Calculated properties

a LiCl(100)/PtS2(0001) stack was studied in r2SCAN+rVV10, where its work of separation equals 0.227 J/m², its shortest distance across equals 3.19 Å and its interface dipole equals -0.124 eV. BeCd3Se4 (I-42m) was studied in vdW-DF3-opt2, where its mean electron effective mass equals 0.09 m_e. Within r2SCANh, NaInTe2 (I4/mcm) is found to have a formation energy of -0.8 eV/atom. The (110) surface of HC2N3 (Cmc21) (11.6 Å film) was studied in HSE06, where its surface electron affinity equals 3.0 eV. PbCu2(SeO3)2Br2 (Cmcm) was studied in r2SCAN+U, where its net magnetic moment equals 0.0 μB/atom. AgCrF6 (P-1) was studied in r2SCAN+U, where its bulk modulus equals 31 GPa. Within r2SCAN + SOC, ordered Sc2Te2.5S0.5 (C2/m) (remark: The undoped crystal's own electrons and holes change the coefficient by 10 μV/K or more up to 10²¹ per cm³ at 300 K, up to 10²¹ at 600 K and up to 10²¹ at 900 K, and the second set's often at heavier doping and lower temperature too. Those values, of which some even have their sign reversed, hang on the overlap, and on giving electrons and holes the same relaxation time. r2SCAN can close a real gap) is found to have a undoped Seebeck coefficient (third, 300 K) of 22 μV/K, a undoped Seebeck coefficient (third, 600 K) of 24 μV/K and a undoped Seebeck coefficient (third, 900 K) of 12 μV/K. Within TASK, Mg3Zn3S4Se2 (P3m1) (at the lattice parameters of Cd3Zn3S4Se2) is found to have a theoretical band gap of 3.2 eV. Within r²SCAN, CaSiTeO6 (P312) (remark: signs depend on the cell's orientation) is found to have an ions' part of the Pockels coefficient (r22) of 0.26 pm/V and an ions' part of the Pockels coefficient (r41) of -0.02 pm/V. Within PBEsol, Zr5TiO6 (P-6) is found to have a volume of 12 Å³/atom. Li2MgFeF6 (P1) was studied in HSE06, where its theoretical band gap equals 4.4 eV. Within r²SCAN, Ag6AuSn (Pmm2) is found to have a mean interband ε2 from 800 to 2500 nm of 51. Within r2SCAN + SOC, Ba4Sb2N (I4/mmm) is found to have an orbital moments (spins along a, N) of -0.006 μB. Bi12TiO20 (I23) was studied in HSE06, where its volume equals 16 Å³/atom. Experimentally, it has a volume of 16.09 Å³/atom (293 K, diffraction). Within r²SCAN, a-W58Ta15B27 (at.%) (remark: a learned potential made the glass) is found to have a Kubo-Greenwood resistivity at 300 K of 171 μΩ cm. Within r²SCAN, CaAgSn2 (I4/mmm) is found to have a states at the Fermi level of 0.25 per eV per atom. Within PET-OMAD-S+D3(BJ) (machine-learned potential), LiBeBi (P6_3mc) is found to have a formation energy of -0.1 eV/atom. HfAlC2 (P4/mmm) (uniaxial strain ∥ [001]: +2.4%) was studied in vdW-DF-cx, where its density of states within about 0.2 eV of the Fermi level equals 0.610 states/eV per atom, its mean Fermi velocity equals 4.312 10⁵ m/s, its energy relative to the unstrained cell equals 5.698 meV/atom and its uniaxial stress, positive in tension equals 6.989 GPa. Within r2SCAN+U, ZnFeCrO4 spinel (Imma) is found to have a shear modulus of 77 GPa and a Young's modulus of 203 GPa. Within r²SCAN, the 119Sn Mössbauer effect in TlFe2SnO6 (P1) is found to have an isomer shift against CaSnO3 or SnO2 (Sn) of 0.33 mm/s, a quadrupole splitting (Sn) of -0.32 mm/s, a field gradient Vzz (Sn) of 3.74 ×10²¹ V/m² and a field gradient's asymmetry (Sn) of 0.49. Within r²SCAN, BaNi2Al5 (Immm) is found to have a shear modulus of 56.9 GPa, a Young's modulus of 136 GPa, a Poisson ratio of 0.19, a density of 4.42 g/cm³, a hydrostatic bulk modulus of 71.3 GPa and a universal anisotropy index of 0.33. Rb2BO2(OH) (Pnma) was studied in r²SCAN, where its field gradient Vzz (H) equals 2.60 ×10²¹ V/m², its field gradient's asymmetry (H) equals 0.04, its quadrupole coupling size (H) equals 0.180 MHz, its highest NQR line (H) equals 0.137 MHz, its field gradient Vzz (B) equals 2.48 ×10²¹ V/m² and its field gradient's asymmetry (B) equals 0.72. Within HSE06, TaNbSiGe (Pmm2) is found to have a lowest optical phonon at the zone centre (negative if imaginary) of 132.7 cm⁻¹. LiTmMgS3 (Imm2) was studied in HSE06 (remark: 4f levels left out), where its theoretical band gap equals 3.1 eV. Y2NiGe3 (Pmm2) was studied in r²SCAN, where its interband ε2 (0.5 eV) equals 32, its interband ε2 (0.75 eV) equals 34, its interband ε2 (1 eV) equals 27, its interband ε2 (1.25 eV) equals 26, its interband ε2 (1.5 eV) equals 29 and its interband ε2 (2 eV) equals 16. Nb2Pd8Ge (Immm) was studied in r²SCAN, where its states at the Fermi level equals 0.42 per eV per atom. Within r²SCAN, CaAgZnSi2 (I-4m2) is found to have a formation energy of -0.3 eV/atom. Sc2RuPt (P4/mmm) was studied in r²SCAN, where its unscreened plasma energy of free electrons equals 4.76 eV, its least unscreened plasma energy over polarisations equals 4.15 eV, its lowest plasmon equals 11.93 eV, its plasmonic quality −ε1/ε2 at 633 nm equals 0.32, its sunlight absorbed by an opaque piece equals 41 % and its daylight through a 10 nm film equals 37 %. Within r²SCAN, Ti2CrAg (P4/mmm) is found to have a nearest neighbours (Ti–Cr) of 2.66 Å and a nearest neighbours (Ti–Ag) of 2.92 Å. Ti3Mn5B2 (P4/mbm) was studied in r²SCAN, where its nearest neighbours (Mn–B) equals 2.13 Å, its nearest neighbours (Ti–Mn) equals 2.54 Å and its nearest neighbours (Ti–B) equals 2.57 Å. Ni3(AsO4)2 (P-1) (at 300 K) was studied in r2SCAN+U, where its frequency below which heat is carried in 100 nm grains (50%) equals 101 cm-1 and its frequency below which heat is carried in 100 nm grains (90%) equals 236 cm-1. Within r2SCAN + SOC, electrons in I-Cu2WS4 (I-42m) is found to have a highest power factor over relaxation time (with a coefficient of at least 100 microvolt per K, 300 K) of 6.6 ×10¹⁰ W/(m K² s).